{"compound": "NiPt4Al5", "space_group": "P4/mmm, No. 123", "method": "PET-OMat-S (machine-learned potential)", "volume [Å³ per atom]": 14.2}
{"compound": "AcMnTeO6", "space_group": "P-31m, No. 162", "method": "SevenNet-0 (machine-learned potential)", "remark": "not the ground state", "volume [Å³ per atom]": 15.0}
{"compound": "ordered In0.6Ga0.4As", "space_group": "Imm2, No. 44", "method": "DFT (PBEsol)", "volume [Å³ per atom]": 25.9}
{"compound": "BaS6", "space_group": "C2/c, No. 15", "method": "DFT-LDA", "volume [Å³ per atom]": 23.9}
{"compound": "ScHfCo4", "space_group": "F-43m, No. 216", "method": "r2SCAN meta-GGA", "volume [Å³ per atom]": 13.6}
{"compound": "ordered Al0.625Ga0.375N", "space_group": "C222, No. 21", "system": "uniaxial [100] strain of +0.75%", "method": "DFT (PBEsol)", "volume [Å³ per atom]": 8.8}
{"compound": "Zr3AlC", "space_group": "Pm-3m, No. 221", "method": "r2SCAN meta-GGA", "volume [Å³ per atom]": 18.4}
{"compound": "LiTe2", "space_group": "Pa-3, No. 205", "system": "NSP calculation", "method": "r²SCAN+rVV10", "volume [Å³ per atom]": 27.4}
{"compound": "CuBi", "space_group": "Pmma", "method": "optB86b-vdW", "volume [Å³ per atom]": 21.7}
{"compound": "ZnPbAsSb", "space_group": "I2_12_12_1, No. 24", "method": "vdW-DF2", "volume [Å³ per atom]": 34.2}
{"compound": "CsRbCd2P2", "space_group": "P4mm, No. 99", "system": "ε_biax = -1.6% in the (001) plane", "method": "PET-MAD-S 1.6+D3(BJ) (machine-learned potential)", "volume [Å³ per atom]": 27.4}
{"compound": "Sr2Cr3As2O2", "space_group": "I-4m2, No. 119", "system": "ε_biax = -3% in the (001) plane", "method": "r2SCAN meta-GGA", "volume [Å³ per atom]": 16.6}
{"compound": "DyHoNBr3", "space_group": "C2/m, No. 12", "method": "r²SCAN+rVV10", "volume [Å³ per atom]": 25.1}
{"compound": "ScHfPt6", "space_group": "P6_3/mmc, No. 194", "method": "r2SCAN meta-GGA", "volume [Å³ per atom]": 16.0}
{"compound": "Hf4S3Se3Te2", "space_group": "P3m1, No. 156", "method": "r²SCAN+rVV10", "volume [Å³ per atom]": 25.7}
{"compound": "Hg2GeSiAs4", "space_group": "I-4", "method": "PET-OMat-S (machine-learned potential)", "volume [Å³ per atom]": 25.9}
{"compound": "Cd7HgSeTe7", "space_group": "Pmm2", "method": "DFT (PBEsol)", "volume [Å³ per atom]": 33.6}
{"compound": "CoAu2CuSn2", "space_group": "C2/m, No. 12", "method": "DFT (PBEsol)", "volume [Å³ per atom]": 17.2}
{"compound": "NbPd14In", "space_group": "P4/mmm, No. 123", "method": "r2SCAN meta-GGA", "volume [Å³ per atom]": 15.3}
{"compound": "NbSn2S6", "space_group": "C2/m, No. 12", "method": "r²SCAN+D3(BJ)", "volume [Å³ per atom]": 22.2}
{"compound": "Fe4Rh2Pd2Pt", "space_group": "C2/m, No. 12", "method": "r2SCAN meta-GGA", "volume [Å³ per atom]": 13.8}
{"compound": "Pd2Ni3B2", "space_group": "C2/m, No. 12", "method": "r2SCAN meta-GGA", "volume [Å³ per atom]": 10.3}
{"compound": "K2Mn(SO4)F3", "space_group": "P2_1/c, No. 14", "method": "r²SCAN+U", "volume [Å³ per atom]": 15.0, "expt.": "K2Mn(SO4)F3 (Pbcn): volume 15.02 Å³/atom (diffraction)"}
{"compound": "V2Pd", "space_group": "P4/nmm", "system": "at 4 GPa", "method": "DFT (PBEsol)", "volume [Å³ per atom]": 13.3}